{"formula": "triclinic ordered Mn2Ga0.5Al0.5", "sg": "P-1, #2", "xc": "DFT-r2SCAN", "% change in a per 1% change in cell volume": 0.28, "percent change in lattice parameter b per 1% change in volume": 0.35, "percent c-axis strain at 1% volumetric strain": 0.37}
{"formula": "cubic cobalt monosilicide (110)/tetragonal silver gallium sulfide (101)", "xc": "r2SCAN+rVV10", "minimum distance across the interface d_min [angstrom]": 2.15, "interface dipole (ID) [eV]": 0.34}
{"formula": "InPSb (Sb content 37.5%)/InGaAs (In content 75%) heterostructure grown on InAs(001)", "xc": "HSE06 + SOC", "conduction band lineup (In0.75Ga0.25As measured from InP0.625Sb0.375) [eV]": -0.431, "valence band lineup (InP0.625Sb0.375 measured from In0.75Ga0.25As) [eV]": 0.126, "calculated bandgap of InP0.625Sb0.375 [eV]": 0.531, "calculated bandgap of In0.75Ga0.25As [eV]": 0.226}
{"formula": "hexagonal Ta3Au2C2", "sg": "P6_3/mmc, #194", "xc": "DFT-r2SCAN", "atomic volume [Å³/atom]": 14.2}
{"formula": "monoclinic AgSnVO5", "sg": "C2/c, #15", "case": "(11-2) slab, O-terminated, with O and AgVO beneath", "xc": "DFT-r2SCAN", "surface energy [J m⁻²]": 0.90}
{"formula": "tetragonal BaRuSn3", "sg": "I4mm, #107", "xc": "DFT-r2SCAN", "remark": "metallic, and in good metals electrons carry most of the heat", "Pugh's ratio B/G": 3.40, "longitudinal wave velocity [km s⁻¹]": 3.54, "speed of sound (transverse waves) [km s⁻¹]": 1.63, "Debye-averaged speed of sound [km s⁻¹]": 1.84, "Debye temperature [K]": 182, "κ_L,min [W/(m·K)]": 0.42}
{"formula": "monoclinic C17H11ClO2", "sg": "P2_1, #4", "xc": "r2SCAN+rVV10 shifted to the HSE06 gap", "n(589 nm) at 20° from the a axis": 1.83, "b-axis refractive index at 589 nm": 1.87, "refractive index at 20° from [001] at a wavelength of 589 nm": 2.23}
{"formula": "tetragonal CaAg2O4", "sg": "I4_1/a, #88", "xc": "r2SCAN + SOC", "remark": "The undoped crystal's own electrons and holes change the coefficient by 10 μV/K or more up to 10¹⁸ per cm³ at 900 K, and the second set's often at heavier doping and lower temperature too. Those values hang on the gap, and on giving electrons and holes the same relaxation time. r2SCAN usually makes a gap too narrow. HSE06 gives these bands a gap of 2.48 eV", "intrinsic Seebeck coefficient at 900 K with DOS scattering [μV/K]": -727}
{"formula": "orthorhombic BeGeP2", "sg": "Pna2_1, #33", "xc": "DFT-HSE06", "calculated min. direct gap [eV]": 1.78}
{"formula": "beta-silicon nitride", "case": "point defect P_N, Wyckoff position 6h (0.33, 0.3, 0.25)", "xc": "r2SCAN with HSE06 band edges", "remark": "further charges may be stable", "no. of unpaired electrons for defect charge +2": 0.00, "no. of unpaired electrons for defect charge +1": 1, "no. of unpaired electrons for defect charge 0": 0.00, "no. of unpaired electrons for defect charge -2": 0.00}
{"formula": "orthorhombic Ba4Pd3Si", "sg": "Pmm2, #25", "xc": "DFT-r2SCAN", "nearest-neighbour bond length d(Pd–Si) [angstrom]": 2.49, "d_NN(Pd–Pd) [angstrom]": 2.79, "nearest-neighbour bond length d(Ba–Pd) [angstrom]": 3.13, "nearest-neighbour bond length d(Ba–Si) [angstrom]": 3.20}
{"formula": "monoclinic TiXe15N16H16O48F32", "sg": "Cm, #8", "xc": "DFT-HSE06", "calculated electronic band gap [eV]": 0.00}
{"formula": "LaYRuPd", "sg": "F-43m", "xc": "DFT-r2SCAN", "reflection dip wavelength λ_dip [nm]": 400, "dip reflectance [%]": 44}
{"formula": "tetragonal ordered Hf0.75Ti0.25Zn", "sg": "P4/mmm, #123", "xc": "DFT-r2SCAN", "hafnium 5d density of states at the Fermi energy per eV per hafnium atom": 0.36, "titanium 3d density of states at the Fermi energy per eV per titanium atom": 0.46, "zinc 3d density of states at the Fermi energy per eV per zinc atom": 0.006}
{"formula": "orthorhombic In4GaAsSb4", "sg": "Imm2, #44", "case": "ε_biax = -2.4% in the (001) plane", "xc": "PET-OMat-S (machine-learned potential)", "frequency of the lowest Γ-point optical mode (negative values denote imaginary frequencies) [cm^-1]": 32.76}
{"formula": "Ca4Pd4Sn3", "sg": "C2/c", "xc": "DFT-r2SCAN", "mean Ca Bader volume [Å3]": 14.7, "mean Pd Bader volume [Å3]": 27.3, "mean Sn Bader volume [Å3]": 29.1}
{"formula": "YNiHfN3", "sg": "Cmcm", "xc": "DFT-r2SCAN", "atomic volume [Å³/atom]": 11.7}
{"formula": "rhombohedral Cs2Cu3ZrF12", "sg": "R-3m, #166", "xc": "DFT-r2SCAN", "nearest-neighbour bond length d(Cu–F) [angstrom]": 1.89, "nearest-neighbour bond length d(Zr–F) [angstrom]": 2.02, "nearest-neighbour bond length d(Cs–F) [angstrom]": 3.13}
{"formula": "Zn2TiO4", "sg": "P4322", "case": "electrons", "xc": "r2SCAN + SOC", "maximum power factor divided by relaxation time at 300 K [×10¹⁰ W/(m K² s)]": 5.1, "maximum power factor divided by relaxation time at 600 K [×10¹⁰ W/(m K² s)]": 12, "maximum power factor divided by relaxation time at 900 K [×10¹⁰ W/(m K² s)]": 15}
{"formula": "orthorhombic Mn4FeGe", "sg": "Cmmm, #65", "xc": "DFT-r2SCAN", "modulus of rigidity [GPa]": 58.6, "Young's modulus [GPa]": 148, "Poisson's ratio (μ)": 0.26, "ρ_calc [g/cm³]": 7.22, "bulk modulus [GPa]": 104, "universal anisotropy factor A_U": 4.4}
{"formula": "orthorhombic LaPt2Al5", "sg": "Immm, #71", "xc": "DFT-r2SCAN", "L*": 80, "redness (a*)": -1, "CIE 1976 b* coordinate": 0.00, "C* (CIELAB color)": 1}
{"formula": "zinc(0001) bonded to orthorhombic perovskite-structured yttrium orthoaluminate (100)", "xc": "r2SCAN+rVV10", "remark": "this method failed a lab check: a work of adhesion's change between two substrates", "ideal work of separation (W_sep) [J m⁻²]": 0.78, "adhesion work (no more than twice the surface energy of the metal) [J m⁻²]": 0.78, "wetting angle θ [deg]": 70}
{"formula": "tetragonal CsRb2I2Br", "sg": "I4/mmm, #139", "xc": "r2SCAN shifted to the HSE06 gap + SOC", "lowest photon energy with direct absorption coefficient α_dir ≥ 1 μm⁻¹ [eV]": 4.68, "calculated blueshift of the absorption onset from the bandgap [eV]": 0.07, "lowest photon energy with direct absorption coefficient α_dir ≥ 10 μm⁻¹ [eV]": 5.58, "direct-transition absorption coefficient α(589 nm) [per μm]": 0.00, "limiting efficiency of a 0.5-micrometre-thick solar cell based on the direct absorption spectrum [%]": 0.0}
{"formula": "monoclinic beryllium diphosphide (BeP2)", "sg": "C2/c, #15", "case": "point defect Se_P, 8f (0.17, 0.06, 0.92), growth conditions giving the lowest defect formation energy", "xc": "r2SCAN with HSE06 band edges", "charge-state +1 formation energy (E_F at the VB maximum) [eV]": 0.77, "charge-state 0 formation energy (E_F at the VB maximum) [eV]": 1.84, "charge-state -1 formation energy (E_F at the VB maximum) [eV]": 3.60}
{"formula": "tetragonal gold(I) iodide (AuI)", "sg": "P4_2/ncm, #138", "xc": "r2SCAN+rVV10", "elastic constant C11 [GPa]": 30.3, "elastic constant C12 [GPa]": 10.9, "elastic constant C13 [GPa]": 13.0, "elastic constant C33 [GPa]": 27.0, "elastic constant C44 [GPa]": 8.9, "elastic constant C66 [GPa]": 5.5}
{"formula": "cubic NbCo4Al", "sg": "F-43m, #216", "case": "+1.5% uniaxial strain parallel to [001]", "xc": "DFT-HSE06", "DOS within ~0.2 eV of E_F [states/eV per atom]": 0.552, "E_strained − E_unstrained [meV per atom]": 1.595, "uniaxial stress σ (positive in tension) [GPa]": 2.999}
{"formula": "Mn6Ni16As7", "sg": "Fm-3m", "lab value": "volume = 12.77 Å³/atom (diffraction)", "xc": "DFT-r2SCAN", "atomic volume [Å³/atom]": 12.3}
{"formula": "monoclinic Zr2TiSn2Se10", "sg": "C2/m, #12", "case": "sheet, 1 ML", "xc": "r2SCAN+D3(BJ)", "cleavage energy E_cl [J m⁻²]": 0.33}
{"formula": "tetragonal Ca2Cu4GeAs3", "sg": "P-4m2, #115", "xc": "DFT-r2SCAN", "ΔH_f [eV atom⁻¹]": -0.56}
{"formula": "CdZnAsBr", "sg": "R3m", "xc": "r2SCAN+rVV10", "main component V_zz of the EFG tensor at Cd [×10²¹ V/m²]": -13.4, "EFG asymmetry (Cd)": 0.00, "main component V_zz of the EFG tensor at Zn [×10²¹ V/m²]": 15.1, "EFG asymmetry (Zn)": 0.00, "magnitude of C_Q(Zn) [MHz]": 44.5, "highest Zn NQR frequency [MHz]": 13.3}
{"formula": "monoclinic Ca2Co2Ge2C", "sg": "C2/m, #12", "xc": "DFT-r2SCAN", "atomic volume [Å³/atom]": 16.6}
{"formula": "tetragonal cesium tetrafluoromanganate(II) (Cs2MnF4)", "sg": "I4/mmm, #139", "xc": "r2SCAN+U", "1D u_rms(Cs) at 0 K [angstrom]": 0.045, "1D u_rms(Mn) at 0 K [angstrom]": 0.045, "1D u_rms(F) at 0 K [angstrom]": 0.071}